HSE run on PdCo4Pt (P2/m), keeping the MnCo4Pd lattice finished: computed band gap = 0.00 eV
PBEsol0 run on MoCs2OF5 (I4mm) finished: computed band gap = 4.02 eV
r²SCAN run on InSi32Sb8 (R-3m) finished: computed band gap = 0.00 eV
HSE run on MgCa3Se4 (P4/mmm) finished: computed band gap = 2.95 eV
G0W0 with spin-orbit coupling run on RbCaSb (P4/nmm) finished: computed band gap = 2.64 eV
LMBJ run on SnGa2ZnO6 (R3), uniaxially strained by +2% along [11-20] finished: computed band gap = 3.82 eV
WC run on Zn3Se2Te (Imm2) finished: computed band gap = 0.88 eV
GGA-PBEsol run on GaZn2AuBa (Imm2), pressurized to 2 GPa finished: computed band gap = 0.00 eV
r²SCAN run on ZnTa5 (Cmmm) finished: computed band gap = 0.00 eV
GGA-PBEsol run on hafnon (HfSiO4), uniaxially strained by +1% along [001] finished: computed band gap = 5.28 eV [experiment: unstrained HfSiO4 (amorphous): band gap = 6.0 eV]
r²SCAN run on RhNi3Ta2 (R-3m) finished: computed band gap = 0.00 eV
HSE run on CeLaH2Br4 (P-6m2) finished: computed band gap = 4.17 eV
HSE run on Cd4BeSeTe4 (R3m) finished: computed band gap = 1.45 eV
HSE run on InLaBa3S6 (R-3c) finished: computed band gap = 3.33 eV
r²SCAN run on AuMn2N (P2_1/m) finished: computed band gap = 0.00 eV
HSE run on TiMgK2O4 (I-4) finished: computed band gap = 5.60 eV
HSE run on PuCuRbS3 (Cmcm) finished: computed band gap = 1.29 eV
HSE run on PdBiS (P2_13) finished: computed band gap = 0.00 eV
HSE run on V2ZnCuO7 (C2) finished: computed band gap = 3.33 eV
r²SCAN run on TaSi2 (Pnma) finished: computed band gap = 0.00 eV [experiment: TaSi2 (P6422): band gap = 0 eV (a metal, no gap)]
r²SCAN-L run on W3Si2 (P4/mbm), (001)-plane biaxial strain: +1% finished: computed band gap = 0.00 eV
r²SCAN run on Zr5Te4 (I4/m) finished: computed band gap = 0.00 eV
r²SCAN run on MgCd3SeTe2S (Pm) finished: computed band gap = 0.83 eV
PBE0 run on Al4AsSb3 (Fmm2) finished: computed band gap = 2.33 eV